Calculated properties

r2SCAN+rVV10 run on NaF (space group P42/mcm) (remark: without LO-TO splitting) finished: top zone-centre optical mode = 391 cm-1 [experiment: NaF (Fm-3m): highest zone-centre phonon = 250.5 cm⁻¹]
DFT (LDA) run on AlRu2W (space group Fm-3m) (remark: without LO-TO splitting) finished: top zone-centre optical mode = 317 cm-1